crystal  space group  system  expt.  functional  remark  highest-frequency Γ mode without LO–TO splitting [1/cm]
Al1 In3 N5 Sc1  R3m, no. 160  uniaxial strain ε = +3% along [1-100]  -  SevenNet-l3i5 (machine-learned potential)  without LO-TO splitting  701
Mg1 Ru4 Zr1  F-43m, no. 216  under biaxial strain of +3% in the (001) plane  -  DFT-PBEsol  without LO-TO splitting  310
KCaVO4  Cmcm  -  -  DFT-r2SCAN  without LO-TO splitting  903
Ag2 Ba1 F2 Mg1 Te2  P4mm, no. 99  -  -  PET-MAD-S 1.6 (machine-learned potential)  without LO-TO splitting  268
isoferroplatinum (FePt3)  -  under biaxial strain of -0.8% in the (001) plane  -  MEAM (force field)  not the ground state; without LO-TO splitting  218
Ba2 Cd1 Te3  Pnma, no. 62  -  -  r²SCAN+rVV10  without LO-TO splitting  162
Cd1 N2 Si1  I-42d, no. 122  +2.4% biaxial strain in (001), no Poisson relaxation  -  DFT-HSE06  without LO-TO splitting  884
Sr1 Te2  C2/c, no. 15  -  -  DFT-PBEsol  without LO-TO splitting  152
Bi1 Sb1 Se3  Pnma, no. 62  -  -  r²SCAN+rVV10  without LO-TO splitting  203
K2 Se4 Tl1 V1  I-42m, no. 121  uniaxially strained by +2% along [001], zero transverse strain  -  DFT-PBEsol  without LO-TO splitting  370
Zr5NbC2N4  P-6m2  -  -  PET-OMAD-S (machine-learned potential)  without LO-TO splitting  674
Pb5SnBr12  C2/m  -  -  r²SCAN+rVV10  has imaginary modes; without LO-TO splitting  151
lithium metavanadate  Cm, no. 8  -  -  r²SCAN+D3(BJ)-ATM  without LO-TO splitting  1022
sodium chlorate  P213, no. 198  -  highest zone-centre phonon = 984 cm⁻¹ (Raman)  DFT-r2SCAN  without LO-TO splitting  992
Hf3 O8 Ti1  Immm, no. 71  -  -  DFT-r2SCAN  without LO-TO splitting  809
Sb1 Sc1 Se3  -  two-dimensional crystal, biaxial strain ε∥ = +1.6%  -  DFT-r2SCAN  without LO-TO splitting  266